Simulation summary

formula; symmetry; system; functional; remark; result; observed
Bi1 F6 Fr2 Rb1; P21/c; -; r²SCAN; -; "energy above hull 0.0 meV/atom; density 5.95 g/cm³; formation energy with spin-orbit coupling -2.753 eV/atom"; -
Ca2 Sn1 Zn1; Fm-3m; -; r²SCAN; -; "reflectance at 589 nm 57.26 %; refractive index at 589 nm 2.225; extinction coefficient at 589 nm 3.228; refractive index at 193 nm 0.717; extinction coefficient at 193 nm 1.632"; -
LiNbO3-type ZnSnO3; -; zinc-site vacancy, Δμ at the growth limit of lowest defect ΔH_f; r2SCAN with HSE06 band edges; further charges may be stable; formation energy with Fermi level at valence band top (charge -2) 6.85 eV; -
simmonsite Na2LiAlF6; -; hole carriers; r2SCAN with spin–orbit coupling; The holes are so heavy that they may hop rather than move in bands, which the calculation assumes; "Seebeck coefficient at 900 K (doping 1e+18 per cm³) 951 μV/K; Seebeck coefficient at 900 K (doping 1e+19 per cm³) 753 μV/K; Seebeck coefficient at 900 K (doping 1e+20 per cm³) 555 μV/K; Seebeck coefficient at 900 K (doping 1e+21 per cm³) 356 μV/K"; -
Ba2 Cl2 Cu3 O4; I4/mmm; -; HSEsol; -; volume 19 Å³/atom; volume 19.10 Å³/atom (diffraction)
rutile GeO2; P42/mnm; [110] axis strained uniaxially by +2%; r2SCAN+D3(BJ); -; "lowest optical phonon at the zone centre (negative if imaginary) 168.4 cm⁻¹; mean electronic relative permittivity 4.014; long-wavelength refractive index (mean over directions) 2.003"; "unstrained GeO2 (P42/mnm): electronic permittivity 4.4 (along c); unstrained GeO2 (tetragonal, rutile, P42/mnm): refractive index 2.05"
orthorhombic PtSi; Pnma; -; GGA-PBEsol; -; density of states within about 0.2 eV of the Fermi level 0.235 states/eV per atom; -
Ce2 Fe2 O5 S2; I4/mmm; -; r²SCAN; -; formation energy -2.3 eV/atom; -
La4GeSiN; Cmcm; -; r²SCAN; -; volume 28 Å³/atom; -
rocksalt TmN; -; -; r²SCAN; -; "electron Frohlich coupling 0.623; electron polaron binding 43 meV; electron polaron mass 0.23 m_e; hole Frohlich coupling 0.891; hole polaron binding 62 meV; hole polaron mass 0.58 m_e"; -
Cd1 N2 Ti1(120) surface; Pna21; -; r²SCAN; -; surface energy 1.6 J/m2; -
H6 Ir1 K4; Im-3m; -; r²SCAN; -; mean interband ε2 from 800 to 2500 nm 2.5; -
Mo(111)/hexagonal La(0001) interface; -; -; r2SCAN+rVV10; -; "work of separation 2.98 J/m²; shortest distance across 2.60 Å; contact potential 0.580 eV"; -
Ba3 Bi1 In1; C2/m; -; r2SCAN+rVV10; -; "reflectance (450 nm) 38 %; reflectance (550 nm) 39 %; reflectance (633 nm) 41 %; reflectance (650 nm) 42 %"; -
a-Si0.79Al0.21O1.11N0.52; -; -; r2SCAN+rVV10; "a learned potential made the glass; this method failed its lab check; its conductivities tend to be low"; "Allen-Feldman thermal conductivity at 300 K 1.09 W/(m K); thermal diffusivity at 300 K 0.552 mm²/s"; -
Ni2HfGe2; P4/nmm; (100) surface, 5.6 Å film; HSE; doubtful: it includes the strain energy of another functional's geometry; surface energy 1.7 J/m2; -
Sc3 Ti1 Zr1; Amm2; -; r²SCAN; metallic, and in good metals electrons carry most of the heat; "bulk over shear modulus 1.78; longitudinal sound speed 5.44 km/s; transverse sound speed 3.08 km/s; mean sound speed 3.43 km/s; Debye temperature 359 K; minimum lattice thermal conductivity 0.80 W/(m K)"; -
Co2 Ni1 Pt1; Pmm2; -; HSE; -; computed band gap 0.0 eV; -
GaAs/Ge0.875Sn0.125 on GaAs(110); -; -; HSE06 with spin–orbit coupling; this method failed a lab check: barrier for electrons; electron barrier from the first layer into the second -0.186 eV; -
LiTlCd2Te4; Pmn21; -; r2SCAN+rVV10; -; bulk modulus 32 GPa; -
C4H3BF2LiNO4; Pnma; -; r2SCAN+rVV10; -; "elastic constant (C44) 11.9 GPa; elastic constant (C55) 3.2 GPa; elastic constant (C66) 6.1 GPa"; -
N2 Zr3; R-3c; -; r²SCAN; -; nearest neighbours (Zr–N) 2.27 Å; -
Cs2 F6 K1 Rh1; Fm-3m; hole carriers; r2SCAN with spin–orbit coupling; The holes are so heavy that they may hop rather than move in bands, which the calculation assumes; "Seebeck coefficient at 300 K (doping 1e+18 per cm³) 811 μV/K; Seebeck coefficient at 300 K (doping 1e+19 per cm³) 613 μV/K; Seebeck coefficient at 300 K (doping 1e+20 per cm³) 414 μV/K; Seebeck coefficient at 300 K (doping 1e+21 per cm³) 208 μV/K"; -
As1 Ca1 Ge1 Ni2; I4mm; -; r²SCAN; -; "wavelength (dip in reflectance) 550 nm; reflectance (dip in reflectance) 37 %"; -
As1 Ge2 Hg2 P3; C2; antimony substitutional on germanium, Δμ at the growth limit of lowest defect ΔH_f; r2SCAN with HSE06 band edges; -; "formation energy with Fermi level at valence band top (charge +1) 0.58 eV; formation energy with Fermi level at valence band top (charge 0) 1.07 eV"; -
Ge1 Te1 Zr1; P4/nmm; conduction electrons; r2SCAN with spin–orbit coupling; The undoped crystal's own electrons and holes change the coefficient by 10 μV/K or more up to 10²¹ per cm³ at 300 K, up to 10²¹ at 600 K and up to 10²¹ at 900 K, and the second set's often at heavier doping and lower temperature too. Those values, of which some even have their sign reversed, hang on the overlap, and on giving electrons and holes the same relaxation time. r2SCAN can close a real gap. HSE06 gives these bands no gap; Seebeck coefficient at 300 K (doping 1e+21 per cm³) 2 μV/K; -
Bi1 F1 Mg1 O2; P4mm; conduction electrons; r2SCAN with spin–orbit coupling; -; "highest power factor over relaxation time (300 K) 2.6 ×10¹⁰ W/(m K² s); highest power factor over relaxation time (600 K) 7.3 ×10¹⁰ W/(m K² s); highest power factor over relaxation time (900 K) 13 ×10¹⁰ W/(m K² s)"; -
ordered PtSe1.5S0.5; P-3m1; -; DFT-LDA; doubtful: it includes the strain energy of another functional's geometry; energy of mixing from PtSe2 and PtS2 in the P-3m1 structure 6.863 meV/atom; -
Ba2 Mo1 Nb1 O6; Fm-3m; -; r2SCAN+U; -; "gap slope with pressure -28.7 meV/GPa; computed gap slope with log volume 4.78 eV; computed least direct gap slope with log volume 3.76 eV; log moment slope with log volume 0.34; hydrostatic bulk modulus 166 GPa"; -
ordered BaIn1.5Ga2.5; P-4m2; -; r²SCAN; -; "unscreened plasma energy of free electrons 4.25 eV; least unscreened plasma energy over polarisations 2.60 eV; lowest plasmon 11.29 eV; plasmonic quality −ε1/ε2 at 633 nm 0.06; sunlight absorbed by an opaque piece 37 %; daylight through a 10 nm film 18 %"; -
Al2 Ca3 O6; R-3; -; HSE; -; computed least direct gap 4.98 eV; -
Ir3 La2 Mn1 Si4; P-4m2; -; r²SCAN; -; "density of states within about 0.4 eV of the Fermi level 0.594 states/eV per atom; spin polarisation near the Fermi level -0.85 %; largest spin moment on one atom 3.522 μB"; -